Formula & Symmetry & System & Method & Remark & Result & observed \\
\hline
Ba$_{4}$Au$_{3}$Ga intermetallic & Pmm2 & - & DFT-r2SCAN & - & mass density 7.35 g/cm3; ΔE vs. competing phases 39 meV atom⁻¹; cohesion energy 3.33 eV per atom; D(E$_{F}$) 0.60 per eV per atom & - \\
Mg$_{2}$Rh$_{4}$Ga$_{3}$ intermetallic & C2/m & - & DFT-r2SCAN & - & elastic shear modulus 69.7 GPa; E 180 GPa; Poisson ratio 0.29; mass density 8.40 g/cm3; inverse volume compressibility 139 GPa; universal elastic anisotropy (A$_{U}$) 0.17 & - \\
Ce6US12 & No. 148 & - & r2SCAN+rVV10 & - & magnetic moment per atom 0.3 μB per atom & - \\
Ag2S & Cmcm & - & r2SCAN+SOC & - & undoped thermopower S at 900 K with relaxation time inversely proportional to the DOS -798 μV/K & - \\
Na2UF8 & No. 139 & - & DFT-r2SCAN & - & V$_{zz}$ at the F nucleus 8.13 ×10²¹ V/m²; (V$_{xx}$ − V$_{yy}$)/V$_{zz}$ at the F site 0.15 & - \\
Mg$_{2}$CdAs$_{2}$ (magnesium cadmium arsenide) & P3m1 & - & r2SCAN shifted to the HSE06 gap & - & ordinary refractive index at 589 nm 3.96; refractive index n in the crystallographic c direction at λ = 589 nm 4.36 & - \\
R-3m KDyS2(10-14) on Pm-3m BaSnO3(110), fit 2 & - & - & r2SCAN+rVV10 & - & work of separation per unit area 0.891 J/m2; shortest interatomic distance across the interface 2.23 Å; interfacial dipole energy 0.107 eV & - \\
YB3O6 & Ibam & F on O's site, site 8j at 0.07 0.16 0 & r2SCAN with HSE06 band edges & - & transition level ε(+1/−1) measured from the VBM 4.57 eV; transition level ε(+1/−1) measured down from the CBM 2.36 eV & - \\
Ba$_{3}$Sr$_{6}$In intermetallic & P2$_{1}$/m & - & DFT-r2SCAN & - & number of electrons per f.u. not assigned to any atom 0.07 & - \\
Fm-3m LaMg3(111) on Fm-3m Na2O(111) & - & - & r2SCAN+rVV10 & this method failed a lab check: work of separation & work of separation per unit area 1.08 J/m2 & - \\
KScZrO4 & P-421m & - & DFT-r2SCAN & - & magnetic moment per atom 0.0 μB per atom & - \\
La$_{8}$As$_{4}$Se$_{3}$S & R$\bar{3}$m & - & DFT-r2SCAN & - & ω$_{p}$ 3.9 eV; rms electron speed at E$_{F}$ 0.67 ×10⁶ m/s; logarithmic moment ω$_{ln}$ of the Eliashberg function 15 meV; Allen–Dynes root-mean-square phonon frequency ω$_{2}$ 16 meV; λ⟨ω²⟩ 66 meV²; energy below which phonons contribute 50% of the EPC constant λ 14 meV & - \\
Cu$_{2}$Y$_{2}$O$_{2}$TeSe & P4mm & electron transport & r2SCAN+SOC & - & maximum PF/τ at 300 K 14 ×10¹⁰ W/(m K² s); maximum PF/τ at 600 K 41 ×10¹⁰ W/(m K² s); maximum PF/τ at 900 K 67 ×10¹⁰ W/(m K² s) & - \\
Er$_{3}$CuSiS$_{7}$ & P6$_{3}$ & - & DFT-r2SCAN & - & Pugh's ratio B/G 1.99; longitudinal sound velocity 4.63 km/s; transverse sound velocity 2.54 km/s; average speed of sound 2.83 km/s; characteristic Debye temperature Θ 312 K; κ$_{L}$,min 0.74 W/m·K & - \\
Ni$_{2}$MnIn intermetallic & I4/mmm & - & DFT-r2SCAN & - & formation enthalpy -0.2 eV per atom & Ni2MnIn (Fm-3m): formation enthalpy = -0.2539 eV/atom (298 K, direct reaction calorimetry) \\
PbGe$_{2}$Si$_{5}$ & Pmm2 & - & GFN1-xTB (tight binding) & - & atomic volume 25 Å³/atom & - \\
AlInNb$_{2}$O$_{8}$ (aluminum indium niobium oxide) & Cm & - & DFT-PBEsol & - & conduction-band effective mass 2.07 m_e & - \\
La$_{2}$Zn$_{3}$Si$_{6}$ (lanthanum zinc silicide) & Cmcm & - & DFT-r2SCAN & - & bulk modulus K 83 GPa & - \\
B1 CaTe & - & - & DFT-HSE06 & - & theoretical band-gap energy 2.3 eV & optical gap = 4.1 eV \\
ZrO$_{2}$ (zirconium oxide) & C2/m & on the lattice of SnO2 & HSE06+BSE & - & binding energy E$_{bind}$ of the lowest momentum-direct exciton 0.793 eV; energy of the first bright exciton 5.288 eV; refractive index at 589 nm including excitonic effects 2.057 & unstrained ZrO2 (phase not stated): refractive index = 2.2 (at 633 nm) \\
SrPtGe (strontium platinum germanide) & I4$_{1}$md & - & DFT-r2SCAN & metallic, and in good metals electrons carry most of the heat & Pugh's ratio B/G 2.44; longitudinal sound velocity 3.92 km/s; transverse sound velocity 2.02 km/s; average speed of sound 2.26 km/s; characteristic Debye temperature Θ 234 K; κ$_{L}$,min 0.54 W/m·K & - \\
Magnéli phase V$_{8}$O$_{15}$ & - & - & DFT-r2SCAN & - & bulk modulus K 204 GPa & - \\
Y on top of AlSb (001) & - & - & DFT-r2SCAN & - & interfacial energy σ -1.85 J/m2 & - \\
HgCd$_{4}$Ga$_{2}$Se$_{8}$ (mercury cadmium gallium selenide) & I$\bar{4}$m2 & - & r2SCAN+rVV10 & - & formation enthalpy -0.6 eV per atom & - \\